First-principles data

Formula  Symmetry  Method  V/N [Å³ per atom]  experimental value
I-gold monobromide  -  r2SCAN+rVV10  27.6  volume 27.85 Å³/atom (diffraction)
Co2Ni2Rh  C2/m  r2SCAN  11.4  -